Simulation summary

Q: What does r²SCAN give for cubic La3OsIn in Pm-3m?
A: The theoretical density is 7.05 g/cc, the atomisation energy per atom is 4.76 eV/atom and the total DOS at the Fermi energy is 0.95 per eV per atom.

Task: estimate the PBE result for 15R-SiC in R3m.
Answer: volume per atom 10.5 Å^3/atom
When SiC (P3m1) is measured, the volume is 10.34 Å³/atom (diffraction).

Q: What does r²SCAN give for yavapaiite-type BaZr(PO4)2?
A: The net magnetization is 0.00 μB/atom.

Task: estimate the r²SCAN result for cubic CmPt in Pm-3m (remark: the magnetic order is undecided).
Answer: max. atomic moment 6.86 μB, saturation magnetization 0.00 T, magnitude of the spin polarization at the Fermi level 0.0 % and energy of the lowest non-ferromagnetic order relative to the ferromagnetic state -3 meV per magnetic atom

Task: estimate the r2SCAN+rVV10 result for ZnAl2Se4 in Fd-3m.
Answer: electron density-of-states effective mass 0.94 m₀, minimum directional electron effective mass 0.43 m₀, m*_e along the heaviest axis 0.43 m₀, energy separation to the next conduction band at the CBM 0.00 eV, valence-band DOS effective mass 4.33 m₀ and smallest principal effective mass of holes 0.55 m₀

Task: estimate the PBE+D3(BJ) result for a two-dimensional (2D) nanosheet of monoclinic Mo2TeS3 in Cm (1L).
Answer: energy of cleavage 0.57 J/m²

Task: estimate the WC result for a Mn dopant on a Fe site (Mn_Fe) in L12 FePd3 (doped with 25% manganese).
Answer: density of states N(E) averaged over approximately E_F ± 0.4 eV 0.872 states/eV per atom, spin polarization near the Fermi level -33.61 %, total spin moment per cell 17.51 μB and max. atomic spin moment m_s 3.925 μB

Task: estimate the r²SCAN result for Li2SmCuAs2 in P63mc (temperature: 300).
Answer: largest eigenvalue of κ_lat (r2SCAN, phonon BTE, T = 300 K) 5.31 W m-1 K-1, average lattice thermal conductivity κ_L at 300 K without isotope scattering (Boltzmann transport equation, r2SCAN) 4.40 W m-1 K-1, τ_4ph⁻¹/τ_tot⁻¹ for heat-carrying modes (r2SCAN-BTE, T = 300 K) 8 % and thermal-conductivity-weighted median phonon mean free path at 300 K from r2SCAN BTE calculations 49.9 nm